Computed values

compound & space group & system & method & result & measured \\
\hline
ScAlN2 & P-4m2 & -1% biaxial strain in the (001) plane & evGW0@r2SCAN & calculated direct band gap 4.553 eV & - \\
beta-gallium selenide & - & +1.5% uniaxial deformation along [11̄00] & HSE06+D3 & calculated direct band gap 1.785 eV; strain energy 1.903 meV per atom; uniaxial tensile stress (negative in compression) 1.341 GPa & unstrained GaSe (P63/mmc): smallest direct gap = 1.97 eV (powder, diffuse reflectance) \\
calcium titanium oxide (Ca₂TiO₄) & P4₁22, No. 91 & +0.5% uniaxial deformation along [001] & HSE06 & calculated direct band gap 4.937 eV; strain energy 0.020 meV per atom; uniaxial tensile stress (negative in compression) 0.202 GPa & - \\
rubidium magnesium gold telluride (RbMgAuTe₂) & I4̄m2, No. 119 & - & HSE06 & calculated direct band gap 1.651 eV & - \\